crystal  symmetry  case  functional  remark  result  experiment
dicalcium manganate(0 1 0)  Pbam  film thickness 13.9 Å  r2SCAN  -  surface energy γ 1.77 J/m^2  -
KSrVCl$_6$  P$\bar{3}$1c  -  r2SCAN+U+rVV10  -  in-plane (ab) electron effective mass 12 m_e; electron effective mass along [001] 12 m_e  -
Sr$_2$Fe(CN)$_2$  Ibam  -  r2SCAN shifted to the HSE06 gap  -  calculated E$_{onset}$ − E$_g$ 0.17 eV; direct absorption onset at α = 10 μm⁻¹ 1.74 eV; α$_{direct}$ at λ = 589 nm 48 per μm; ideal solar cell efficiency for a 0.5 μm thick absorber with direct absorption only 26.3 %  -
BaAu$_2$Si(1 1 0)  I4$_1$/amd  film thickness 9.4 Å  PBEsol  -  surface energy γ 0.50 J/m^2  -
SrMg5Zn2  Immm  neutral Mg vacancy (10-fold site), 24-atom cell, from the pure elements  PBEsol  -  ΔE$_f$ 1.00 eV  -
magnesium arsenide  R$\bar{3}$c  -  r2SCAN  -  atomic volume 22.5 Å3/atom  Mg3As2 (Pn-3m): volume = 22.70 Å³/atom (diffraction)
Ca$_3$Au$_2$Sn$_2$  C2/m  -  r2SCAN  -  optical reflectivity R at 450 nm 52 %; optical reflectivity R at 550 nm 51 %; optical reflectivity R at 633 nm 47 %; optical reflectivity R at 650 nm 47 %  -
Pd$_2$AuIn  P4/mmm  -  PET-OMat-S (machine-learned potential)  -  atomic volume 17.1 Å3/atom  -
double perovskite NaBa$_2$IO$_6$  -  -  r2SCAN  -  total (electronic + ionic) dielectric constant 12.6  -
LaYPt2Ge4  Immm  -  r2SCAN  -  real part of the relative permittivity at 633 nm 5.4; ε″(633 nm) 18  -
Hg2SeTe  Pmmn  -  rSCAN  -  calculated energy gap 0.00 eV  -
Sc$_4$PdGa$_3$  Pmm2  neutral $\mathrm{Sc_{Ga}}$ center (site 2 of 3), pure-element reservoirs, 32-atom supercell  MACE-MPA-0 (machine-learned potential)  -  ΔE$_f$ 1.52 eV  -
Ba4Hf3O10  I4/mmm  electrons  HSE06 + SOC  -  (PF/τ)_max (300 K, abs(S) ≥ 100 μV/K) 10 ×10¹⁰ W/(m K² s)  -
RbKPoSe$_4$  Cm  -  r2SCAN+rVV10  -  energy above the hull (EAH) 3 meV per atom; cohesive energy of the solid 2.91 eV/atom; density 4.91 g/cm3; E$_{form}$ (SOC) -0.754 eV/atom  -
amorphous Ga–Ge–Te–Se (27 at.% Ga, 5 at.% Ge, 47 at.% Te and 21 at.% Se)  -  -  r2SCAN+rVV10  a learned potential made the glass; its conductivities tend to be high  minimum thermal conductivity at 300 K (Cahill-Pohl model) 0.28 W/(m K); Cahill-Pohl minimum thermal conductivity at high temperature 0.28 W/(m K); longitudinal speed of sound 2.44 km/s; transverse elastic wave velocity 1.34 km/s  -
CsCu$_2$ICl$_2$  P2$_1$/m  electrons  HSE06 + SOC  -  thermopower S with 1e+18 carriers/cm³ at 900 K -520 uV/K; thermopower S with 1e+19 carriers/cm³ at 900 K -324 uV/K; thermopower S with 1e+20 carriers/cm³ at 900 K -145 uV/K  -
Rb2NaPbBr5  Cmc21  -  r2SCAN+rVV10  -  V$_{zz}$(Na) 0.97 ×10²¹ V/m²; sodium electric field gradient (EFG) asymmetry parameter 0.73; unsigned quadrupole coupling constant (QCC) of Na 2.44 MHz; highest Na NQR frequency 1.33 MHz; V$_{zz}$(Pb) -8.44 ×10²¹ V/m²; lead electric field gradient (EFG) asymmetry parameter 0.86  -
Mg(0001)/tetragonal PbTiO$_3$(100)  -  -  r2SCAN+rVV10  this method failed a lab check: work of separation  work of interfacial separation 1.18 J/m^2  -
CaMnO(AsO$_4$)  P2$_1$2$_1$2$_1$  -  HSE06  -  calculated minimum direct band gap 3.12 eV  -
Bi3PS3  P21/m  (100) surface, ending in S over Bi, from the bulk band edges  r2SCAN+rVV10  -  E$_{vac}$ − E$_{VBM}$ 5.24 eV  -
Ta2VMn  P4/mmm  -  r2SCAN  -  orbital-resolved DOS at E$_F$ for Ta 5d (eV⁻¹ per Ta atom) 0.44; orbital-resolved DOS at E$_F$ for V 3d (eV⁻¹ per V atom) 1.00; orbital-resolved DOS at E$_F$ for Mn 3d (eV⁻¹ per Mn atom) 0.43  -
Ba$_8$PtP$_2$  C2/m  -  r2SCAN  -  mean Bader atomic volume of barium 47.5 Å3; mean Bader atomic volume of platinum 48.3 Å3; mean Bader atomic volume of phosphorus 45.3 Å3  -
Cs2Cu2ThSe4  C2/m  -  r2SCAN+rVV10  -  V$_{zz}$(Cs) -8.25 ×10²¹ V/m²; cesium electric field gradient (EFG) asymmetry parameter 0.02; unsigned quadrupole coupling constant (QCC) of Cs 0.684 MHz; highest Cs NQR frequency 0.147 MHz; V$_{zz}$(Cu) -1.40 ×10²¹ V/m²; copper electric field gradient (EFG) asymmetry parameter 0.91  -
Ba$_3$YPt$_2$O$_9$  P$\bar{3}$m1  -  r2SCAN  -  mean Bader atomic volume of barium 21.9 Å3; mean Bader atomic volume of yttrium 11.6 Å3; mean Bader atomic volume of platinum 11.7 Å3; mean Bader atomic volume of oxygen 12.4 Å3  -
ordered KI$_{0.5}$Br$_{0.5}$  R$\bar{3}$m  -  r2SCAN+rVV10  -  energy above the hull (EAH) 6 meV per atom; cohesive energy of the solid 3.03 eV/atom; density 3.05 g/cm3; E$_{form}$ (SOC) -1.822 eV/atom  -
LiPN2  I-42d  -  HSE06  -  calculated energy gap 5.14 eV  -
Nb$_2$CrRh  P4/mmm  -  r2SCAN  -  shear modulus of elasticity 62.4 GPa; tensile modulus 171 GPa; Poisson's ratio σ 0.37; density 9.26 g/cm3; bulk modulus B 225 GPa; universal anisotropy factor A$_U$ 0.12  -
Sr$_2$Fe$_2$O$_5$(1 1 0)  Ima2  half a layer of Fe termination above SrO, from the bulk band edges  r2SCAN+U  -  E$_{vac}$ − E$_{VBM}$ 4.18 eV  -
V$_3$MoO$_6$  R3  gap: HSE06, wavelength: 589, thickness: 50  an independent-particle absorption spectrum (r2SCAN+U, shifted to HSE06's gap)  -  calculated absorption onset relative to the band gap 0.21 eV; optical constant n at 589 nm 2.72; 589 nm birefringence 0.021  -
Ca$_3$AsN(0 1 0)  Pnma  -  r2SCAN+rVV10  may be polar  surface energy γ 1.23 J/m^2  -
Sn2SeI2  R-3m  -  HSE06  -  calculated minimum direct band gap 1.07 eV; calculated E$_g$ (with SOC) 0.94 eV; calculated minimum vertical band gap in the presence of SOC 0.94 eV  -
HfZrBi4  I422  -  r2SCAN+rVV10  -  mean ε2 over 800–2500 nm (interband only, no Drude term) 36  -